formula, symmetry, case, expt., functional, result
Rh, Fm-3m, at 5 GPa, "Rh (Fm-3m) at ambient pressure: linear thermal expansion coefficient 8.4 10⁻⁶/K (293 K, selected literature value), Grüneisen parameter 2.32 (298 K, thermal expansion), standard entropy 32 J/(mol K) (298 K); Rh (fcc, Fm-3m) at ambient pressure: heat capacity 24.7 J/(mol K) (298 K)", PBEsol, average linear thermal expansion coefficient at 300 K 6.928 10⁻⁶/K; average Grüneisen parameter at 300 K 2.227; constant-pressure heat capacity (Cp) at 300 K 24.50 J/(mol K); S_298.15 29.93 J/(mol K)
HfTcSb, Pnma, element: Sb, -, "r2SCAN, harmonic", "upper-to-lower edge frequency ratio of the lowest phonon band gap (r2SCAN, 1 if no gap) 1; zero-point energy (r2SCAN) 28.3 meV atom⁻¹; lattice vibrational entropy (r2SCAN, T = 298 K) 108.6 J/(mol K); r2SCAN Sb-projected mean phonon frequency ⟨ω⟩ 167 1/cm; mean force constant of Sb (r2SCAN) 230 N/m; 1D u_rms(Sb) at 0 K (r2SCAN) 0.0326 angstrom"
LiAlTe2, I-42d, -, -, PBEsol, lowest zone-centre optic mode frequency (negative when imaginary) 45.38 1/cm; average linear thermal expansion coefficient at 300 K 8.923 10⁻⁶/K; average Grüneisen parameter at 300 K 0.624; constant-pressure heat capacity (Cp) at 300 K 91.36 J/(mol K); S_298.15 142.48 J/(mol K)
SrMo2O4, P2_1/m, element: Mo, -, "PET-OMat, harmonic, at constant volume, on a structure that the potential relaxed and DFT didn't", harmonic vibrational heat capacity at T = 298 K using a machine-learning force field (MLFF) 140.7 J/(mol K)
antifluorite Na2O, -, -, "heat capacity 69.1 J/(mol K) (298 K), standard entropy 75.1 J/(mol K) (298 K)", PBEsol, average linear thermal expansion coefficient at 300 K 26.48 10⁻⁶/K; average Grüneisen parameter at 300 K 1.474; constant-pressure heat capacity (Cp) at 300 K 69.18 J/(mol K); S_298.15 74.85 J/(mol K)
LaPb3, Pm-3m, -, "linear thermal expansion coefficient 17.7 10⁻⁶/K (298 K, thermal expansion measured between 77 and 900 K)", PBEsol, lowest zone-centre optic mode frequency (negative when imaginary) 58.95 1/cm; average linear thermal expansion coefficient at 300 K 17.48 10⁻⁶/K; average Grüneisen parameter at 300 K 2.016; constant-pressure heat capacity (Cp) at 300 K 103.68 J/(mol K); S_298.15 216.16 J/(mol K)
LaRh2Sb2, P4/nmm, element: La, -, "a learned potential, harmonic, at constant volume, on a structure that the potential relaxed and DFT didn't", harmonic vibrational heat capacity at T = 298 K using a machine-learning force field (MLFF) 119.5 J/(mol K)
CaAl2Si2, P-3m1, -, "Sommerfeld coefficient 0.52 mJ/(mol K²) (CaAl2Si2 type, relaxation calorimetry)", PBEsol with the coupling to phonons, Sommerfeld constant γ 2.16 mJ/(mol K²)